Computed values

According to r2SCAN+U, Rb$_{4}$Np$_{3}$PuO$_{12}$ (C2/m) has a size of the spin moment per plutonium atom with spin-orbit interaction included of 3.32 Bohr magnetons.
According to r2SCAN+rVV10, Cs₃Nd₂ErSe₆ (C2/m) has an average electron effective mass of 0.49 m₀.
According to HSE06 hybrid DFT, Nb on W's site next to interstitial H in 2H-WS2 (P63/mmc) has a net spin moment at charge 0 of 0 Bohr magnetons.
At the r2SCAN shifted to the HSE06 gap level, Li2TlAlO4 (I-42m) shows a static index of refraction (electronic only) of 1.91, a high-frequency dielectric constant of 3.64, a n(589 nm) of 1.98, a long-wavelength birefringence of 0.061, a Δn(589 nm) of 0.059 and a V$_{d}$ of 15.
According to r2SCAN meta-GGA, Ca$_{5}$(PO$_{4}$)$_{3}$ (P6$_{3}$/m) has a Bader volume averaged over Ca sites of 13.1 Å³, a Bader volume averaged over P sites of 2.8 Å³ and a Bader volume averaged over O sites of 15.0 Å³.
According to r2SCAN meta-GGA, Ni3PtSi2 (P4mm) has a Ni 3d PDOS at E$_{F}$ (states/eV/Ni atom) of 0.17, a Pt 5d PDOS at E$_{F}$ (states/eV/Pt atom) of 0.065 and a Si 3p PDOS at E$_{F}$ (states/eV/Si atom) of 0.12.
At the r2SCAN meta-GGA level, Hf$_{2}$Au$_{3}$ (P4/nmm) shows a min. optical phonon freq. at Γ (imag. as negative) of 42.09 cm-1.
According to r2SCAN meta-GGA, Sr$_{3}$Ga$_{2}$Ge$_{4}$ (C2/m) has an average interband ε₂ between 800 and 2500 nm of 11.
At the PBE+D3 level, C15 CaAl$_{2}$ (Fd$\bar{3}$m) shows an incompressibility of 61 GPa. Measurements on CaAl2 (Fd-3m) find a bulk modulus of 47 GPa.
At the r2SCAN meta-GGA level, Sc$_{10}$In$_{3}$Bi$_{3}$ (P$\bar{6}$2m) shows a scandium 3d occupation number per atom of 1.8, a DOS-weighted average of E − E$_{F}$ over occupied Sc 3d states of -1.38 eV, an indium 5s occupation number per atom of 1.3, a DOS-weighted average of E − E$_{F}$ over occupied In 5s states of -5.76 eV, an indium 5p occupation number per atom of 2.9 and a DOS-weighted average of E − E$_{F}$ over occupied In 5p states of -1.76 eV.
According to r2SCAN meta-GGA, RaCa$_{2}$Y$_{6}$O$_{12}$ (P$\bar{6}$) has an Y–O nearest-neighbor distance of 2.20 Å, a Ca–O nearest-neighbor distance of 2.47 Å and a Ra–O nearest-neighbor distance of 2.80 Å.
At the r2SCAN meta-GGA level, SrMnRuGe$_{2}$ (I$\bar{4}$m2) (remark: metallic, and in good metals electrons carry most of the heat) shows a bulk-to-shear modulus ratio of 1.51, a v$_{l}$ of 4.64 km/s, a sound velocity v$_{T}$ (shear mode) of 2.75 km/s, a Debye velocity of 3.05 km/s, a Debye temperature T$_{D}$ of 339 K and a κ$_{min}$ of 0.79 W/(m K).
According to r2SCAN+rVV10, 2H-WTe2 (P63/mmc) has a theoretical E$_{g}$^dir of 1.08 eV.
According to r2SCAN+rVV10, a neutral Ge vacancy in GeAsTe3 (P-31m) (Ge-rich) has a formation energy before geometry optimization of 2.38 eV and a change in total magnetic moment of 0.0 Bohr magnetons.
At the HSE06 hybrid DFT level, tetragonal silicon(IV) sulfide (+1.2% shear strain between [110] and [001]) shows a theoretical band gap of 4.28 eV.
At the r2SCAN + spin-orbit coupling level, NaBiWMoO8 (I-4) shows an E$_{g}$ (r2SCAN+SOC) of 2.63 eV. Experimentally, NaBiWMoO8 (alloy, I41/a) has a band gap of 3.24 eV (optical absorption).